1. Ba5As2O2 (Ima2): r2SCAN+rVV10 main component V_zz of the EFG tensor at As -2.89 ×10²¹ V/m², As quadrupolar asymmetry parameter η_Q 0.62, unsigned quadrupole coupling constant (QCC) of As 21.7 MHz, highest NQR transition frequency for As 11.5 MHz
2. monoclinic Co7Ge3 (C2/m, monoclinic): DFT-r2SCAN Drude plasma frequency 4.92 eV, rms electron group velocity at E_F 4.61 ×10⁵ m/s, ρ_0λ product 12.5 ×10⁻¹⁶ Ω m², smallest principal plasma frequency 4.60 eV, largest principal plasma frequency 5.23 eV, ρλ product along the best axis 10.4 ×10⁻¹⁶ Ω m²
3. tetragonal KTl(SeH)2 (I4/m, tetragonal): r2SCAN shifted to the HSE06 gap RI (long-wavelength limit) 2.31, electronic contribution to the dielectric constant 5.34, refractive index at 589 nm 2.51, long-wavelength Δn 0.090, birefringence Δn at 589 nm 0.097, threshold energy for direct absorption of 1 per micrometer 2.83 eV
4. tetragonal LiAlO2 (I-42d, tetragonal): DFT-HSE06 lattice parameter a 4.403 Å, lattice parameter c 8.316 Å, D_calc 2.715 g/cm³, mean NN distance 1.822 Å [experiment: LiAlO2 (phase not stated): density = 2.554 g/cm³]
5. monoclinic Y2Sb2O (C2/m, monoclinic): r2SCAN+rVV10 number of electrons in occupied 4d states per Y atom 1.8, occupied Y 4d band center relative to the Fermi level -3.73 eV, number of electrons in occupied 5s states per Sb atom 1.6, occupied Sb 5s band center relative to the Fermi level -9.49 eV, number of electrons in occupied 5p states per Sb atom 3.6, occupied Sb 5p band center relative to the Fermi level -2.68 eV
6. Mg substituting for Ga at the Pt(001)/GaN(0001) interface, 1.42×10¹⁴/cm²: DFT-r2SCAN (remark: a lone dopant may differ; an idealized interface; this method failed its lab check on Si and Ge) n-type SBH modulation by the interfacial dopant, relative to the undoped contact 0.23 eV
7. monoclinic Li5BiO5 (C2/m, monoclinic): DFT-r2SCAN spontaneous polarization P_s 0.0 μC/cm2
8. orthorhombic Y2B3C2 (Cmmm, orthorhombic): DFT-r2SCAN superconducting energy gap 0.56 meV, superconducting gap spread 44 %, London penetration length 52 nm, coherence length 140 nm, electronic specific heat coefficient γ including electron-phonon enhancement 7.6 mJ/(K² mol of formula units), spin-summed Fermi-level DOS 0.30 per eV per atom
9. monoclinic YScO4 (Cm, monoclinic), +1% (001) biaxial strain: SevenNet-0 (machine-learned potential) atomic volume 12.2 Å³ per atom
10. cubic Y2O3 (Ia-3), Si on Y's site next to a vacancy of Y: DFT-r2SCAN (remark: the host may rearrange around Si_Y–v_Y(+1)) (+/2-) defect level above the top of the valence band 0.97 eV
11. rhombohedral BaMn2(PO4)2 (R-3, rhombohedral): r2SCAN+U average manganese spin moment with its induced spin polarisation included 5 μB
12. delta-Gd2Si2O7 (Pnma, orthorhombic): r2SCAN shifted to the HSE06 gap RI (long-wavelength limit) 1.73, electronic contribution to the dielectric constant 2.98, refractive index at 589 nm 1.74, long-wavelength Δn 0.012, birefringence Δn at 589 nm 0.012, Abbe value 70
13. orthorhombic BaAg5In2 (Immm, orthorhombic): DFT-r2SCAN unscreened Drude plasma energy 5.02 eV, minimum unscreened plasma energy over polarizations 4.37 eV, position of the lowest plasmon resonance 8.00 eV, Q_LSP (−ε′/ε″) at 633 nm 1.4, solar absorptance of an opaque sample 27 %, visible light transmittance of a 10 nm film 36 %
14. Ho3Al2 (P42/mnm): DFT-r2SCAN (remark: 4f moments left out) normalized volume derivative of the magnetic moment, (V/M)(dM/dV) 0.21, hydrostatic bulk modulus 64.4 GPa
15. rhombohedral Ag3Bi3TiS8 (R-3m, rhombohedral): DFT-r2SCAN E(VB) − E(VB−1) 0.21 eV
16. Y6Ge2BiTe3 (C2/m): r2SCAN+rVV10 average partial charge on yttrium by Bader partitioning 1.72 e, average partial charge on germanium by Bader partitioning -2.16 e, average partial charge on bismuth by Bader partitioning -1.71 e, average partial charge on tellurium by Bader partitioning -1.43 e
17. monoclinic KMn3AlO8 (Cm, monoclinic): r2SCAN+U electron density-of-states effective mass 13 m_0, N_c at 300 K 1.2e+21 cm^-3, energy distance to the next-lowest conduction band with the same spin orientation 0.05 eV, hole mass 16 m_0, DOS effective mass m*_DOS (holes) 11 m_0, effective density of states in the valence band at 300 K 9.1e+20 cm^-3
18. hexagonal BN, Mg_B-B_N associate: DFT-HSE06 (remark: B_N–Mg_B(-3) has rearranged away from the named sites; B_N–Mg_B(-3) may not be converged; shallow levels aren't counted) minimum stable defect charge q -3 e
19. NaSnP (P3m1): DFT-HSE06 calculated minimum direct band gap 1.93 eV, calculated band-gap energy (incl. SOC) 1.12 eV, calculated direct band gap with SOC 1.91 eV [experiment: NaSnP (P63mc): optical gap = 0.95 eV (from a Tauc plot for an indirect gap, at an unstated temperature, by diffuse reflectance)]
20. CaAg (Pnma): DFT-r2SCAN PDOS(E_F) of calcium 3d orbitals per eV per atom of Ca 0.47, PDOS(E_F) of silver 4d orbitals per eV per atom of Ag 0.025
21. cubic Ca2Ge, N_Ge defect: r2SCAN with HSE06 band edges (+/0) defect level above the top of the valence band 1.01 eV, (+/0) defect level below the bottom of the conduction band 0.02 eV
22. GaN, Be_Ga-Be_Ga associate: DFT-HSE06 complex binding energy (Be_Ga (q = -1) + Be_Ga (q = 0) → (Be_Ga–Be_Ga) (q = -1), isolated defects minus complex) 0.29 eV, complex binding energy (Be_Ga (q = -1) + Be_Ga (q = -1) → (Be_Ga–Be_Ga) (q = -2), isolated defects minus complex) -0.54 eV
23. tetragonal Hf8Rh3Ag (P4/mmm, tetragonal): DFT-r2SCAN main component V_zz of the EFG tensor at Ag -6.46 ×10²¹ V/m², Ag quadrupolar asymmetry parameter η_Q 0.00
24. tetragonal La2O2Te (I4/mmm, tetragonal): DFT-r2SCAN average on-site harmonic force constant for lanthanum 176 N/m, average on-site harmonic force constant for oxygen 132 N/m, average on-site harmonic force constant for tellurium 56 N/m